First-principles data

| Compound | Space group | System | Method | Remark | Result | experiment |
|---|---|---|---|---|---|---|
| Zn(N3)2 | No. 5 | (20-1) facet, half a layer of N termination above N | r²SCAN | - | energy of occupied surface states above the valence band maximum 0.77 eV; energy of the lowest unoccupied surface state below the CBM 0.33 eV; mean of the two principal surface stresses (tension positive) 0.0 N/m | - |
| KHgAsCl6 | No. 149 | - | r2SCAN + SOC | - | VB spin splitting 0.00 meV; conduction-electron spin splitting 0.00 meV | - |
| RbMnPuCl6 (rubidium manganese plutonium chloride) | No. 163 | - | r2SCAN+U+rVV10 | - | E_form -2.10 eV/atom | - |
| Ca4Cu3Zn2P5 (calcium copper zinc phosphide) | No. 194 | - | r2SCAN + SOC | The undoped crystal's own electrons and holes change the coefficient by 10 μV/K or more up to 10¹⁹ per cm³ at 300 K, up to 10¹⁹ at 600 K and up to 10²⁰ at 900 K, and the second set's often at heavier doping and lower temperature too. Those values hang on the gap, and on giving electrons and holes the same relaxation time. r2SCAN usually makes a gap too narrow. HSE06 gives these bands a gap of 0.59 eV | equilibrium electron-hole pair density of the undoped crystal at 300 K 4.2e+18 cm⁻³; equilibrium electron-hole pair density of the undoped crystal at 600 K 2.6e+19 cm⁻³; equilibrium electron-hole pair density of the undoped crystal at 900 K 6.1e+19 cm⁻³ | - |
| RbNpCl4 (rubidium neptunium chloride) | No. 15 | - | r2SCAN+rVV10 | - | unsigned on-site spin magnetic moment (Np, w/ SOC) 3.57 μB; net μ_spin (SOC) 3.88 μB per formula unit | - |
| Li4CrNbTe2O12 | No. 1 | - | r²SCAN | - | 300 K effective density of valence-band states N_V 1.2e+20 cm⁻³; valence-band separation E_v1 − E_v2 within the VBM spin channel 0.23 eV; depth of the opposite-spin valence-band top below the VBM 1.48 eV | - |
| La6ScGe2S14 | No. 143 | - | r²SCAN | - | occupation n_5d per La atom 1.7; occupation n_4f per La atom 0.2; La 4f-band center vs. E_F (occupied states) -3.57 eV; occupation n_3d per Sc atom 1.6; occupation n_4s per Ge atom 1.2; Ge 4s-band center vs. E_F (occupied states) -11.50 eV | - |
| C6H8MnO4 | No. 15 | (11-1) facet, H termination above H and MnHO, from the bulk band edges | r2SCAN+rVV10 | - | surface IP 5.11 eV | - |
| BaTi2F10 (barium titanium fluoride) | No. 15 | La-on-Ba substitution | r2SCAN with HSE06 band edges | further charges may be stable; Its formation energy is below zero at every Fermi level, so either the crystal takes up this defect in bulk, or a competing phase that would limit it isn't listed | ZPL position for hole capture by a center of charge 0 4.49 eV; relaxation energy E_rel (hole capture, initial charge 0) 1.31 eV; average phonon energy ⟨ħω⟩ for hole trapping at a defect of charge 0 65 meV; Huang–Rhys factor (lower bound) for hole capture in the 0 charge state 20.2; classical energy barrier for hole capture by multiphonon emission at charge 0 1.94 eV; PL peak position for radiative hole capture by the 0 charge state 3.18 eV | - |
| sulvanite-type Cu3TaS4 | P-43m | - | HSE06 | - | theoretical lowest direct bandgap 3.44 eV | - |
| Imma SiB3(010) contacted by Fm-3m Au(100) | - | - | r2SCAN+rVV10 with HSE06 band edges | this method failed a lab check: a barrier's change between two metals on one substrate | n-type Schottky barrier 0.975 eV; p-type Schottky barrier 1.21 eV | - |
| ordered BaSe0.25Te0.75 | No. 47 | at 4.5 GPa | PET-MAD-S 1.6 (machine-learned potential) | - | volume 37.4 Å³ per atom | - |
| Ca2Pt4AgSb3 (calcium platinum silver antimonide) | No. 115 | - | r²SCAN | - | reflectance at a wavelength of 450 nm 43 %; reflectance at a wavelength of 550 nm 45 %; reflectance at a wavelength of 633 nm 48 %; reflectance at a wavelength of 650 nm 50 % | - |
| ZrCuSiAs-type LaZnAsO | - | (100) facet, LaZnAsO termination above LaZnAsO | r²SCAN | - | theoretical surface gap 0.88 eV | - |
| La2FeRh3As4 (lanthanum iron rhodium arsenide) | No. 115 | - | r²SCAN | - | plasma frequency 2.09 eV; root-mean-square Fermi velocity 2.78 ×10⁵ m/s; figure of merit ρ_0λ 36.6 ×10⁻¹⁶ Ω m²; minimum plasma frequency 1.05 eV; maximum plasma frequency 2.45 eV; ρλ product along the best axis 28.3 ×10⁻¹⁶ Ω m² | - |
| Ti5Ge1.5Si1.5 | No. 193 | random solid solution | r²SCAN | - | mean separation between nearest-neighbor titanium and germanium atoms 2.68 Å; mean separation between nearest-neighbor titanium and silicon atoms 2.65 Å; average Ge–Ge nearest-neighbor distance 3.08 Å; mean separation between nearest-neighbor germanium and silicon atoms 3.06 Å; average Si–Si nearest-neighbor distance 3.03 Å | - |
| I-42d CuInTe2(110) covered by Fm-3m Ag(111) | - | - | r2SCAN+rVV10 | - | shortest interatomic distance across the interface 2.63 Å; interface dipole Δ 0.0298 eV | - |
| Ti | No. 194 | - | r²SCAN | - | interstitial electron count per f.u. 0.02 | - |
| Ba(OH)2·H2O | No. 26 | - | r2SCAN+rVV10 | - | ΔE_hull 2 meV/atom; cohesive energy (E_coh) 4.17 eV/atom; D_calc 3.96 g/cm3 | Ba(OH)2(H2O) (phase not stated): density = 3.743 g/cm³ (powder, relative density) |
| KSnP | R3m | - | r2SCAN+rVV10 shifted to the HSE06 gap | - | theoretical energy difference ΔE (absorption onset minus band gap) 0.39 eV; E_onset (direct absorption, α = 10/μm) 2.35 eV; optical absorption coefficient for vertical transitions at a wavelength of 589 nm 1.6 per μm; ideal solar cell efficiency η (thickness L = 0.5 μm, direct absorption) 21.3 % | - |
| Cs2SnIBrCl2 | No. 107 | - | r2SCAN+rVV10 | - | V_zz(Sn) -4.09 ×10²¹ V/m²; (V_xx − V_yy)/V_zz at the Sn site 0.00; V_zz(I) 14.0 ×10²¹ V/m²; (V_xx − V_yy)/V_zz at the I site 0.00; abs(C_Q) for I 232 MHz; highest-frequency I NQR line 69.7 MHz | - |
| inverse perovskite Ca3SnO | - | - | r²SCAN | - | κ_ph,a (300 K, r2SCAN BTE) 6.95 W/(m·K); lattice thermal conductivity along the b axis at 300 K (BTE, r2SCAN) 6.95 W/(m·K); lattice contribution to the c-axis thermal conductivity at 300 K from Boltzmann transport theory at the r2SCAN level 6.95 W/(m·K); phonon MFP at 50% of cumulative κ_L at 300 K from the Boltzmann transport equation with r2SCAN 13.2 nm; direction-averaged phonon thermal conductivity of the isotopically pure crystal at 300 K from the Boltzmann transport equation with r2SCAN 7.13 W/(m·K); relative weight of four-phonon processes in the scattering of heat-conducting phonons at 300 K (r2SCAN Boltzmann transport) 10.4 % | Ca3SnO (Pm-3m): thermal conductivity = 1.7 W/(m K) (polycrystal, doped, 290 K, four-contact measurement) |
| Y2Pt2Sn intermetallic | No. 65 | - | r²SCAN | - | N(E_F) 0.50 per eV per atom | - |
| Hf6NbSn2 intermetallic | No. 189 | - | r²SCAN | - | average net Bader charge per Hf atom 0.95 e; average net Bader charge per Nb atom -1.98 e; average net Bader charge per Sn atom -1.85 e | - |
| Sc6Zn2In intermetallic | No. 71 | - | r²SCAN | - | Sc 3d PDOS at E_F (states/eV/Sc atom) 0.89; Zn 3d PDOS at E_F (states/eV/Zn atom) 0.015; In 5s PDOS at E_F (states/eV/In atom) 0.015; In 5p PDOS at E_F (states/eV/In atom) 0.16 | - |
| Ca6Bi2AsP | No. 14 | - | r2SCAN+rVV10 | - | VB1–VB2 splitting 0.01 eV | - |
| C15 NbCo2 | - | - | HSE06 | - | volume 13.7 Å³ per atom | volume = 12.95 Å³/atom (diffraction) |
| La2ZrO5 | Pnma | (110) surface | r²SCAN | - | E_surf 0.94 J/m^2 | - |
| Tl2VBr6 (thallium vanadium bromide) | No. 12 | - | r2SCAN+U+rVV10 shifted to the HSE06 gap | - | RI at 589 nm (4° from the c axis) 2.33; refractive index n for 589 nm light polarised nearly normal to the b–c plane 2.43; refractive index at 589 nm for light polarized along b 2.48 | - |
| C | Fd-3m | Ge on C's site next to Ge on C's site | r²SCAN | - | (0/+) defect level above the top of the valence band 0.18 eV | - |
| La6AgIn intermetallic | No. 139 | - | r²SCAN | - | Re(ε) at 633 nm -12; ε_2 at 633 nm 23 | - |
| Cs2Am(AsO4)2 | No. 141 | - | r²SCAN | - | electron eff. mass (ab plane) 6.9 m₀ | - |